monoclinic WGd2O6 (space group P2/c), 600 K by DFT-r2SCAN => lattice thermal conductivity 2.4 W/(m K), isotopically pure lattice thermal conductivity 2.4 W/(m K), lattice thermal conductivity in 100 nm grains 2.0 W/(m K), lattice thermal diffusivity 0.81 mm²/s, isochoric heat capacity 2.98 MJ/(m³ K), heat capacity weighted anharmonic linewidth percent of frequency 4.5
trigonal strontium metavanadate (SrV2O6) (space group P-31m) by r2SCAN with spin–orbit coupling => undoped conductivity over relaxation time (a, 900 K) 0.00017 ×10¹⁸ per Ω m s, undoped conductivity over relaxation time (c, 900 K) 6.3e-05 ×10¹⁸ per Ω m s
La3YO6 (space group Ia-3), interstitial H, in the growth that favours it most by r2SCAN with HSE06 band edges (remark: further charges may be stable) => formation energy with Fermi level at valence band top (charge +1) -1.87 eV, formation energy with Fermi level at valence band top (charge -1) 4.03 eV
PtC10N2H8Cl4 (space group P-1) by r2SCAN+rVV10 => volume 12.3 Å³ per atom [experiment: volume = 12.78 Å³/atom (150 K, diffraction)]
monoclinic Zr2SrF10 (space group C2/c) by DFT-r2SCAN => electrons per atom (filled shells, Zr 4d) 1.5, band centre from the valence band top (filled shells, Zr 4d) -2.78 eV, electrons per atom (filled shells, F 2p) 5.6, band centre from the valence band top (filled shells, F 2p) -1.59 eV
double perovskite strontium aluminum tantalate (space group Fm-3m) by r2SCAN+D3(BJ)-ATM => static dielectric constant 22.6 [experiment: static permittivity = 11.78 (cubic, ordered)]
AlGeP (space group P3m1) by DFT-r2SCAN => distance to the next valence band 0.00 eV
orthorhombic Au2SrGeSe4 (space group I222), electrons in the conduction band by HSE06 with spin–orbit coupling => Seebeck coefficient at 600 K (doping 1e+18 per cm³) -517 μV/K, Seebeck coefficient at 600 K (doping 1e+19 per cm³) -322 μV/K, Seebeck coefficient at 600 K (doping 1e+20 per cm³) -147 μV/K, Seebeck coefficient at 600 K (doping 1e+21 per cm³) -69 μV/K
Y3Ni8Rh (space group R-3m) by DFT-r2SCAN => formation energy -0.41 eV per atom
KRbLaYS4 (space group P2/m) by DFT-r2SCAN => formation energy -2.19 eV per atom
monoclinic VTiY2O6 (space group P21/c), 600 K by r2SCAN+U => median free path (heat carriers) 24 nm, median speed (heat carriers) 3.6 km/s, median lifetime (heat carriers) 4.3 ps
rhombohedral Ru5W2 (space group R-3m), +2.4% biaxial (0001) strain at constant perpendicular cell length by DFT-r2SCAN => mean distance to the nearest neighbour 2.713 Å, shortest distance from W to its first shell of neighbours 2.717 Å, longest distance from W to its first shell of neighbours 2.791 Å
orthorhombic BiNa2Cs (space group Pmmn) by r2SCAN+rVV10 => quadrupole coupling size (Na) 4.47 MHz, highest NQR line (Na) 2.24 MHz, field gradient Vzz (Bi) 13.5 ×10²¹ V/m², field gradient's asymmetry (Bi) 0.17, quadrupole coupling size (Bi) 138 MHz, highest NQR line (Bi) 22.9 MHz
orthorhombic PtPd2MgO6 (space group Cmmm), holes in the valence band by r2SCAN with spin–orbit coupling (remark: The undoped crystal's own electrons and holes change the coefficient by 10 μV/K or more up to 10²⁰ per cm³ at 300 K, up to 10²⁰ at 600 K and up to 10²¹ at 900 K, and the second set's often at heavier doping and lower temperature too. Those values hang on the gap, and on giving electrons and holes the same relaxation time. r2SCAN usually makes a gap too narrow. HSE06 gives these bands a gap of 0.32 eV) => highest power factor over relaxation time (300 K) 27 ×10¹⁰ W/(m K² s), highest power factor over relaxation time (600 K) 39 ×10¹⁰ W/(m K² s), highest power factor over relaxation time (900 K) 39 ×10¹⁰ W/(m K² s)
monoclinic CuDy2B8O16 (space group P21/c) by DFT-HSE06 (remark: 4f levels left out) => theoretical least direct gap 4.69 eV
C5H12ClGaO (space group P21/c) by r2SCAN+rVV10 shifted to the HSE06 gap => refractive index at long wavelengths 1.56, electronic permittivity 2.44, refractive index at 589 nm 1.58, birefringence at long wavelengths 0.023, birefringence at 589 nm 0.026, Abbe number 56